PET-MAD-S 1.6 (machine-learned potential) gives ZnPb₂Se₂Te [I4/mmm] an arithmetic mean of the Voigt and Reuss shear moduli of 16.28 GPa, a Hill-averaged Young's modulus of 43.59 GPa, an elastic modulus C11 of 73.89 GPa, an elastic modulus C12 of 38.42 GPa, an elastic modulus C13 of 21.93 GPa and an elastic modulus C33 of 93.25 GPa. PET-OMat-S (machine-learned potential) gives Pt₂CoSi₆ [I4/mmm] an arithmetic mean of the Voigt and Reuss shear moduli of 24.80 GPa, a Hill-averaged Young's modulus of 70.48 GPa, an elastic modulus C11 of 206.4 GPa, an elastic modulus C12 of 92.19 GPa, an elastic modulus C13 of 136.9 GPa and an elastic modulus C33 of 204.1 GPa. DFT-PBEsol gives zincblende AlP (-1% uniaxial strain along [111]) an arithmetic mean of the Voigt and Reuss shear moduli of 46.03 GPa, a Hill-averaged Young's modulus of 117.7 GPa, a strain-induced change in total energy of 0.943 meV/atom, a uniaxial normal stress (compression negative) of -1.463 GPa and a VRH Poisson's ratio of 0.278. PET-OMAD-S (machine-learned potential) gives Mo₂Hf [Fd3̄m] an arithmetic mean of the Voigt and Reuss shear moduli of 47.05 GPa, a Hill-averaged Young's modulus of 130.0 GPa, an elastic modulus C11 of 238.7 GPa, an elastic modulus C12 of 154.9 GPa, an elastic modulus C44 of 50.80 GPa and a VRH Poisson's ratio of 0.382. DFT-PBEsol predicts that ZnGeN2 [R3m] has an arithmetic mean of the Voigt and Reuss shear moduli of 79.27 GPa, a Hill-averaged Young's modulus of 204.9 GPa, an elastic modulus C11 of 290.3 GPa, an elastic modulus C12 of 117.3 GPa, an elastic modulus C13 of 85.75 GPa and an elastic modulus C33 of 320.0 GPa. DFT-PBEsol gives SiC₇ [P4̄3m] an arithmetic mean of the Voigt and Reuss shear moduli of 342.3 GPa, a Hill-averaged Young's modulus of 773.8 GPa, a maximum zone-centre vibrational frequency of the computational cell of 1220 cm^-1, an alloy formation energy referenced to the Fd3̄m phases of silicon and carbon of 421.2 meV/atom, a VRH Poisson's ratio of 0.130 and an empirical Vickers hardness estimate of 51.69 GPa. DFT-PBEsol predicts that AlYN₂ [P3m1] (+2% biaxial strain in the (0001) plane) has an arithmetic mean of the Voigt and Reuss shear moduli of 43.85 GPa, a Hill-averaged Young's modulus of 118.2 GPa, an elastic modulus C11 of 187.9 GPa, an elastic modulus C12 of 92.13 GPa and an elastic modulus C13 of 109.6 GPa. DFT (LDA) predicts that rocksalt BaSe has an arithmetic mean of the Voigt and Reuss shear moduli of 24.28 GPa, a Hill-averaged Young's modulus of 61.61 GPa, an elastic modulus C11 of 104.8 GPa, an elastic modulus C12 of 14.17 GPa and an elastic modulus C44 of 15.57 GPa. As measured, Mg2Ge (Fm-3m) at ambient pressure has a shear modulus of 46.8 GPa (Voigt average from measured stiffnesses), a C11 of 117.9 GPa, a C12 of 23 GPa (single crystal, 298 K, adiabatic) and a C44 of 47 GPa (single crystal, 298 K, adiabatic). DFT-PBE predicts that antifluorite Mg2Ge [Fm-3m] (at 3 GPa) has an arithmetic mean of the Voigt and Reuss shear moduli of 48.03 GPa, a Hill-averaged Young's modulus of 114.8 GPa, an elastic modulus C11 of 125.8 GPa, an elastic modulus C12 of 31.34 GPa, an elastic modulus C44 of 48.56 GPa and a VRH Poisson's ratio of 0.195. In the lab, unstrained Si (Fd-3m) shows a shear modulus of 64.1 GPa. In the lab, unstrained Si (diamond, Fd-3m) shows a Young's modulus of 160 GPa. DFT-PBEsol gives hexagonal diamond Si [P63/mmc] (+3% biaxial strain in the (0001) plane) an arithmetic mean of the Voigt and Reuss shear moduli of 58.48 GPa, a Hill-averaged Young's modulus of 139.3 GPa, an elastic modulus C11 of 158.7 GPa, an elastic modulus C12 of 34.61 GPa and an elastic modulus C13 of 24.27 GPa. Measurements on AgBr (Fm-3m) find a shear modulus of 8.8 GPa, a Young's modulus of 25.3 GPa, a C11 of 56 GPa (single crystal, 298 K), a C12 of 33 GPa (single crystal, 293 K, ultrasonic) and a C44 of 7.2 GPa (single crystal, 293 K, ultrasonic). DFT-PBEsol predicts that rocksalt AgBr [Fm3̄m] has an arithmetic mean of the Voigt and Reuss shear moduli of 10.59 GPa, a Hill-averaged Young's modulus of 29.76 GPa, an elastic modulus C11 of 78.25 GPa, an elastic modulus C12 of 39.71 GPa and an elastic modulus C44 of 6.93 GPa. DFT-PBEsol gives Sn2GeSi [P-4m2] (+3% uniaxial strain along [001]) an arithmetic mean of the Voigt and Reuss shear moduli of 31.78 GPa, a Hill-averaged Young's modulus of 79.55 GPa, an elastic modulus C11 of 101.8 GPa, an elastic modulus C12 of 23.88 GPa, an elastic modulus C13 of 35.14 GPa and an elastic modulus C33 of 88.23 GPa. PET-OMat-S+D3(BJ) (machine-learned potential) predicts that In2SeS [Pmn21] (remark: doubtful: it relaxed to a cell whose proportions differ from the given one's by over 8%) has an arithmetic mean of the Voigt and Reuss shear moduli of 17.47 GPa, a Hill-averaged Young's modulus of 44.27 GPa, a VRH Poisson's ratio of 0.267, a polycrystalline longitudinal sound velocity of 3.084 km s⁻¹, a shear sound speed (polycrystalline) of 1.739 km s⁻¹ and a Debye temperature (elastic) of 198.4 K. PET-OMAD-S (machine-learned potential) predicts that Al₂GaN₃ [I4̄m2] has an arithmetic mean of the Voigt and Reuss shear moduli of 109.1 GPa, a Hill-averaged Young's modulus of 274.8 GPa, an elastic modulus C11 of 368.0 GPa, an elastic modulus C12 of 57.17 GPa, an elastic modulus C13 of 147.4 GPa and an elastic modulus C33 of 272.8 GPa. DFT-PBE predicts that Ba3PbSe4 [Pm-3m] has an arithmetic mean of the Voigt and Reuss shear moduli of 20.87 GPa, a Hill-averaged Young's modulus of 52.84 GPa, a VRH Poisson's ratio of 0.266, a polycrystalline longitudinal sound velocity of 3.449 km s⁻¹, a shear sound speed (polycrystalline) of 1.948 km s⁻¹ and a Debye temperature (elastic) of 196.7 K. PET-OMat-S (machine-learned potential) predicts that MoWTaP₃ [P3m1] has an arithmetic mean of the Voigt and Reuss shear moduli of 136.9 GPa, a Hill-averaged Young's modulus of 338.1 GPa, an elastic modulus C11 of 324.4 GPa, an elastic modulus C12 of 117.5 GPa, an elastic modulus C13 of 145.6 GPa and an elastic modulus C33 of 489.6 GPa. MACE-MPA-0 (machine-learned potential) gives TaCo2Al [P4/mmm] (remark: doubtful: it relaxed to a cell whose proportions differ from the given one's by over 8%) an arithmetic mean of the Voigt and Reuss shear moduli of 68.87 GPa, a Hill-averaged Young's modulus of 186.0 GPa, an elastic modulus C11 of 293.5 GPa, an elastic modulus C12 of 140.5 GPa, an elastic modulus C13 of 183.7 GPa and an elastic modulus C33 of 258.6 GPa. PET-OMAD-S (machine-learned potential) predicts that CdMgSe₂ [P3m1] has an arithmetic mean of the Voigt and Reuss shear moduli of 12.81 GPa, a Hill-averaged Young's modulus of 35.25 GPa, an elastic modulus C11 of 65.33 GPa, an elastic modulus C12 of 41.86 GPa, an elastic modulus C13 of 34.58 GPa and an elastic modulus C33 of 73.48 GPa. DFT-PBE gives Zn₃Cd₂MgO₆ [P3m1] an arithmetic mean of the Voigt and Reuss shear moduli of 31.47 GPa, a Hill-averaged Young's modulus of 86.10 GPa, an elastic modulus C11 of 147.8 GPa and an elastic modulus C12 of 83.97 GPa. As measured, HgTe (F-43m) has a shear modulus of 14.7 GPa, a Young's modulus of 39.4 GPa (290 K, Hill average from single-crystal stiffnesses), a C11 of 54.8 GPa (zincblende, 290 K), a C12 of 36.6 GPa (cubic) and a C44 of 21.1 GPa (zinc blende, 300 K). DFT-PBEsol predicts that HgTe [F-43m] has an arithmetic mean of the Voigt and Reuss shear moduli of 13.77 GPa, a Hill-averaged Young's modulus of 37.28 GPa, an elastic modulus C11 of 52.74 GPa, an elastic modulus C12 of 37.44 GPa, an elastic modulus C44 of 20.39 GPa and a maximum zone-centre vibrational frequency of the computational cell of 133.8 cm^-1. PET-OMAD-S (machine-learned potential) predicts that Zr₂CN [P4/mmm] has an arithmetic mean of the Voigt and Reuss shear moduli of 152.6 GPa, a Hill-averaged Young's modulus of 375.1 GPa, a maximum zone-centre vibrational frequency of the computational cell of 557.2 cm^-1, a formation energy referenced to the Fm3̄m phases of ZrC and ZrN of -58.72 meV/atom, a VRH Poisson's ratio of 0.229 and a polycrystalline longitudinal sound velocity of 7.835 km s⁻¹. In experiments on TiC (Fm-3m), the shear modulus is 183 GPa (polycrystal, 298 K), the Young's modulus is 450 GPa (refractory fibre), the C11 is 513 GPa (halite, single crystal), the C12 is 113 GPa (cubic, single crystal, 298 K), the C44 is 175 GPa (NaCl structure) and the Poisson's ratio is 0.184. GFN1-xTB (tight binding) gives rocksalt TiC an arithmetic mean of the Voigt and Reuss shear moduli of 140.5 GPa, a Hill-averaged Young's modulus of 359.7 GPa, an elastic modulus C11 of 463.6 GPa, an elastic modulus C12 of 177.4 GPa, an elastic modulus C44 of 138.8 GPa and a VRH Poisson's ratio of 0.280. PET-OMAD-S (machine-learned potential) gives AlIn₃Sb₄ [P4̄3m] an arithmetic mean of the Voigt and Reuss shear moduli of 21.96 GPa, a Hill-averaged Young's modulus of 56.06 GPa, an elastic modulus C11 of 61.23 GPa, an elastic modulus C12 of 32.13 GPa, an elastic modulus C44 of 28.93 GPa and a VRH Poisson's ratio of 0.277. DFT-PBEsol predicts that AlGaN₂ [P4/mmm] has an arithmetic mean of the Voigt and Reuss shear moduli of 182.7 GPa, a Hill-averaged Young's modulus of 440.1 GPa, an elastic modulus C11 of 543.7 GPa, an elastic modulus C12 of 27.20 GPa and an elastic modulus C13 of 174.2 GPa.